crystal  space group  system  method  remark  ΔE_f [eV atom⁻¹]  experimental value
karrooite (MgTi2O5)  Cmcm  -  optB88-vdW  doubtful: it includes the strain energy of another functional's geometry  -3.32  formation enthalpy = -2509 kJ/mol, or -3.251 eV/atom (298 K, NIST-JANAF thermochemical tables)
Al3PAsSb  Cm  -  SevenNet-0 (machine-learned potential)  -  -0.40  -
Rb2RaO2  P21/c  -  r2SCAN+rVV10  -  -1.67  -
KYTe2  R-3m  -  r2SCAN+rVV10  -  -1.67  -
BiNpCl2F6  Pmmn  -  r2SCAN+rVV10  -  -2.78  -
ZnAl4S7  Pmn21  -  r2SCAN+rVV10  -  -1.13  -
monoclinic boron sulfide  -  -  DFT (LDA)  -  -0.38  formation enthalpy = -0.523 eV/atom (298.15 K, crystalline)
Ag2Nb2SeS5  Cm  -  DFT-PBEsol  -  -0.72  -
cobalt metastannate  R-3  -  r2SCAN+U  -  -1.65  -
Na2ThUN4  P2/m  -  DFT-r2SCAN  -  -1.24  -
Ba3MoO6  R-3  -  r2SCAN+rVV10  -  -2.80  -
U2Fe3Ge  P63/mmc  -  MACE-MPA-0 (machine-learned potential)  -  -0.26  -
Sb2Te2O7  C2/m  -  DFT-HSE06  -  -1.02  -
Na2NiTi6N9  C2/m  -  DFT-r2SCAN  -  -1.41  -
Ti3NiRh2  P4/mmm  -  PET-OMat-S (machine-learned potential)  -  -0.62  -
ZrNi4Sn  F-43m  -  MS-B86bl  -  -0.42  -
Ca2Sc2O5  P4/mmm  -  SevenNet-0 (machine-learned potential)  -  -3.14  -
Cs2Li2SiTe4  P-1  -  r2SCAN+rVV10  -  -0.96  -
Ga3BNSb3  Amm2  -  optB86b-vdW  doubtful: it includes the strain energy of another functional's geometry  0.11  -
Mg6PtAg2  P-3m1  -  DFT-r2SCAN  -  -0.30  -
MgHgCd2Se4  P2221  2 + 2 superlattice  PET-OMat-S+D3(BJ) (machine-learned potential)  -  -0.61  -
Nb3Cr2Ru  P4/mmm  -  DFT-r2SCAN  -  -0.05  -
GaTa3O9  Pmma  -  DFT-r2SCAN  -  -2.81  -
RbSc2HfTi2N6  P-3m1  -  DFT-r2SCAN  -  -1.73  -